DFT results

monoclinic ordered Ga0.7Al0.3 (space group #12) | DFT-r2SCAN | ε2^inter(3 eV) 4.2 | ε2^inter(5 eV) 0.78
monoclinic Li4Zn(PO4)2 (space group #14) | DFT-r2SCAN | dNN(P–O) 1.53 Å | dNN(Li–O) 1.92 Å | dNN(Zn–O) 1.94 Å
CaTe(100) (Fm-3m)/SnO2(100) (P42/mnm) heterostructure | r2SCAN+rVV10 with HSE06 band edges | valence-band offset (film minus the substrate) 3.52 eV | conduction-band offset (film minus the substrate) 2.70 eV
scrutinyite (PbO2), -1% uniaxial deformation along [100] | DFT-r2SCAN | length of lattice vector a 4.995 Å | length of lattice vector b 5.980 Å | cell length c 5.502 Å | mass per unit volume 9.668 g cm⁻³ | average distance from each atom to its closest neighbor 2.136 Å | minimum first-shell distance around O 2.136 Å; vs observed: PbO2 (Pbcn): a = 4.948, b = 5.951, c = 5.497 Å (diffraction, on the paper's own axes); unstrained PbO2 (α (columbite), Pbcn): density = 9.8 g/cm³ (X-ray)
orthorhombic TaCoNiPt (space group #47) | DFT-r2SCAN (remark: metallic, and in good metals electrons carry most of the heat) | ratio of bulk to shear moduli (K/G) 1.95 | vl 5.11 km/s | speed of sound (transverse waves) 2.82 km/s | Debye sound velocity vD 3.14 km/s | Debye temp. 396 K | κph,min 1.1 W/m-K
orthorhombic Mg2YAg (space group #44) | DFT-r2SCAN | Debye temperature derived from elastic moduli 287.4 K
I-43d Sc4C3(110) on F-43m BeSe(110) | r2SCAN+rVV10 with HSE06 band edges | valence-band offset (film minus the substrate) 1.87 eV | conduction-band offset (film minus the substrate) -0.501 eV
Rb2AuCl (space group Fm-3m) | EV93 | electron band mass 0.64 mₑ
Cu2F3 (space group Imm2) | r2SCAN+U | dNN(Cu–F) 1.99 Å
ScMnS3 (space group Pnma) | DFT-PBEsol | mean density of states in a window of roughly ±0.4 eV centred on EF 0.527 states/eV per atom | spin polarization near the Fermi level -19.06 % | highest spin magnetic moment among all atomic sites 3.185 μ_B
rhombohedral Fr5Rb3H8 (space group #166) | r2SCAN+rVV10 | Vzz(Rb) -1.71 ×10²¹ V/m² | η of the EFG at Rb 0.88 | Rb quadrupolar coupling constant CQ (absolute value) 5.51 MHz | highest ν_NQR(Rb) 3.09 MHz
C4H10Cl4O2W (space group Cc) | r2SCAN+rVV10 | formation energy relative to the convex hull 163 meV atom⁻¹ | cohesive energy Ec 4.03 eV atom⁻¹ | mass per unit volume 2.66 g cm⁻³ | SOC-corrected formation energy -0.530 eV atom⁻¹
monoclinic Al3AsSe3 (space group #8) | r2SCAN+rVV10 | dNN(Al–Se) 2.31 Å | dNN(Al–As) 2.43 Å
tetragonal MgHf4Rh5 (space group #123) | DFT-r2SCAN | ρλ along the worst axis 55.2 ×10⁻¹⁶ Ω m²
monoclinic Sr2CaSnSe4 (space group #10), evaluated at temperature T = 600 K | r2SCAN+rVV10 | third-order force as a percentage of the second-order force for classical thermal displacements 28 | percent of heat-carrying phonon scattering due to four-phonon processes 25 | Wigner coherence term as a percentage of total κL 27
monoclinic CuAu2Sn4 (space group #12) | DFT-r2SCAN | hyperbolic bandwidth 0.00 eV | mean imaginary dielectric constant ε₂ due to interband transitions at wavelengths of 800 to 2500 nm 59
LaH2(110) (Fm-3m)/Sb2Se3(100) (Pnma) | r2SCAN+rVV10 (remark: this method failed a lab check: work of separation) | ideal work of separation (W_sep) 1.78 J m-2
tetragonal Zr4CuAs (space group #124) | DFT-r2SCAN | ħω_p (intraband, unscreened) 2.94 eV | smallest principal Drude plasma energy ħω_p 2.50 eV | lowest plasmon energy ħω_pl 16.36 eV | LSPR quality factor −ε′/ε″ (λ = 633 nm) 0.07 | solar energy absorption of an opaque layer 40 % | fraction of daylight transmitted by a 10-nm-thick film 22 %
NbTa3C2 (space group C2/m), +1.5% biaxial strain in the (001) plane | DFT-r2SCAN | volume 14.2 Å3/atom
Na3Pt7B2 (space group R-3m) | phonons alone in r2SCAN, at 300 K | mean free path of conduction electrons at 300 K with the r2SCAN meta-GGA 6.7 nm
tetragonal TiRu5Al4 (space group #123) | DFT-r2SCAN | elastic modulus c11 366 GPa | elastic modulus c12 153 GPa | elastic modulus c13 151 GPa | elastic modulus c33 369 GPa | elastic modulus c44 113 GPa | elastic modulus c66 125 GPa
Y2GaS (space group Cmcm) | DFT-r2SCAN | ρλ along the worst axis 35.1 ×10⁻¹⁶ Ω m²
full-Heusler Ru2TiSn | DFT-r2SCAN (remark: may be too low, without LO-TO splitting) | upper limit of the phonon spectrum 325 cm⁻¹
trigonal BaSrAg2In2 (space group #164) | DFT-r2SCAN | Vzz(Ba) -5.41 ×10²¹ V/m² | η of the EFG at Ba 0.00 | Ba quadrupolar coupling constant CQ (absolute value) 30.9 MHz | highest ν_NQR(Ba) 15.4 MHz | Vzz(Ag) 8.53 ×10²¹ V/m² | η of the EFG at Ag 0.00
monoclinic Zn5GaAl6 (space group #10) | DFT-r2SCAN | CIELAB lightness 92 | CIELAB red-green coordinate a* -3 | colour coordinate b* -4 | C* 5
monoclinic Sr4SbNBr2 (space group #11) | AM05 | directionally averaged hole effective mass (harmonic mean) 0.405 mₑ
orthorhombic Pt5Cu6Au (space group #65) | DFT-r2SCAN | N(EF) including spin-orbit coupling 0.54 per eV per atom
orthorhombic Y2NiPt (space group #31) | DFT-r2SCAN | hyperbolic bandwidth 0.00 eV | mean imaginary dielectric constant ε₂ due to interband transitions at wavelengths of 800 to 2500 nm 35
TbAs(100) (Fm-3m)/Ag2ZnSnS4(001) (I-42m) | r2SCAN+rVV10 | shortest interatomic distance across the interface 2.51 Å | dipole potential step across the interface -0.622 eV
tetragonal BaSrCaH2S2 (space group #107) | DFT-HSE06 | calculated minimum vertical gap between the valence and conduction bands 3.72 eV
triclinic C26H18Cl6N2O2 (space group #2) | r2SCAN + spin-orbit coupling | electronic band gap at the r2SCAN+SOC level 2.17 eV
YOI on WSeTe | r2SCAN+rVV10 | adhesion energy 13.4 meV/Å² | d_int 3.93 Å | interlayer dipole step -0.0935 eV